DFT-HSE06 predicts that monoclinic K₂AgAuSe₂ (#12) has a formation energy of -0.8 eV per atom.
DFT-r2SCAN predicts that monoclinic CrPd₃Au (#15) has a formation energy of -0.1 eV per atom.
r2SCAN+U predicts that rhombohedral MnF₃ (manganese(III) fluoride) (#148) has a formation energy of -2.8 eV per atom. When MnF3 (C2/c) is measured, the formation enthalpy is -1071 kJ/mol (298.15 K).
r2SCAN+rVV10 predicts that cubic barium titanate (non-spin-polarized) has a formation energy of -3.5 eV per atom. Experimentally, BaTiO3 (P4mm) has a formation enthalpy of -3.441 eV/atom (298 K, Barin's thermochemical tables).
LAK gives rocksalt lanthanum phosphide (#225) a formation energy of -1.8 eV per atom. As measured, it has a formation enthalpy of -1.57 eV/atom (NaCl type).
PET-OMat-S (machine-learned potential) gives Au2Ni2AsP (P4mm) a formation energy of -0.1 eV per atom.
r2SCAN+rVV10 gives KHgAuSe2 (P2/c) a formation energy of -0.6 eV per atom.
r2SCAN+rVV10 gives rhombohedral EuHgBr₂ (#166) a formation energy of -1.6 eV per atom.
DFT-r2SCAN gives tetragonal LiCaCuSiS₄ (#82) a formation energy of -1.3 eV per atom.
r2SCAN+rVV10 predicts that K4La3AcSe8 (R-3m) has a formation energy of -2.1 eV per atom.
MACE-MPA-0 (machine-learned potential) predicts that tetragonal LaFeSi₃ (#107) has a formation energy of -0.6 eV per atom.
DFT-PBEsol gives Ba2NbO4 (I4/mmm) a formation energy of -2.9 eV per atom.